Formula & Symmetry & Case & Functional & Volume [Å³ per atom] & observed \\
\hline
AgFe$_{2}$O$_{4}$ & No. 10 & - & r2SCAN+U & 14 & - \\
Ta$_{2}$Ag & No. 164 & - & LDA & 17 & - \\
wurtzite InN & P63mc & -1.6% biaxial strain in the (0001) plane & PBE & 16 & unstrained InN (P63mc): volume = 15.39 Å³/atom (diffraction) \\
SnSi$_{3}$ & No. 156 & - & GFN1-xTB (tight binding) & 24 & - \\